Computed values

| Compound | Symmetry | System | Theory | Remark | Result | experimental value |
|---|---|---|---|---|---|---|
| Er-Y-Al compound ErYAl | Pnma, orthorhombic | - | r2SCAN meta-GGA | 4f moments left out | magnetic moment 0.00 μB per atom | - |
| La-Bi compound La5Bi3 | P63/mcm, hexagonal | - | r²SCAN+rVV10 | - | shear elastic modulus 28.4 GPa; E-modulus 72.6 GPa; Poisson's coefficient ν 0.28; crystallographic density Dx 8.06 g/cm^3; bulk modulus 53.9 GPa; universal anisotropy factor AU 0.10 | - |
| CaSb4Te7 | P-3m1, trigonal | electron carriers | HSE06 + SOC | - | thermoelectric power (TEP) at 300 K with doping of 1e+18 per cubic centimetre -261 uV/K; thermoelectric power (TEP) at 300 K with doping of 1e+19 per cubic centimetre -88 uV/K; thermoelectric power (TEP) at 300 K with doping of 1e+20 per cubic centimetre -21 uV/K | - |
| thallium aluminum fluoride Tl2AlF5 | Cmcm, orthorhombic | electron carriers | HSE06 + SOC | - | thermoelectric power (TEP) at 900 K with doping of 1e+18 per cubic centimetre -646 uV/K; thermoelectric power (TEP) at 900 K with doping of 1e+19 per cubic centimetre -448 uV/K; thermoelectric power (TEP) at 900 K with doping of 1e+20 per cubic centimetre -255 uV/K; thermoelectric power (TEP) at 900 K with doping of 1e+21 per cubic centimetre -91 uV/K | - |
| potassium iron fluoride KFeF3 | Cmmm, orthorhombic | - | r²SCAN+U shifted to the HSE06 gap | - | refractive index extrapolated to infinite wavelength 1.50; optical dielectric constant 2.26; n(589 nm) 1.51; Δn (long-wavelength limit) 0.012; birefringence at 589 nm 0.012; νd 67 | - |
| titanium ruthenium oxide TiRu7O16 | Immm, orthorhombic | - | r2SCAN meta-GGA | may be too low, without LO-TO splitting | max. phonon frequency 729 cm^-1 | - |
| alpha-GeSe | Pnma | Mn substituting for Ge, 1 in 16 | rVV10 | - | computed widest gap in the density of states around EF 0.702 eV; computed highest occupied to lowest unoccupied eigenvalue gap 0.702 eV | undoped GeSe (Pnma): band gap = 1.2 eV (optical) |
| Ba(BF4)2 | C2/m, monoclinic | - | r²SCAN shifted to the HSE06 gap | - | refractive index extrapolated to infinite wavelength 1.41; optical dielectric constant 1.99; n(589 nm) 1.41; Δn (long-wavelength limit) 0.006; birefringence at 589 nm 0.006; νd 140 | - |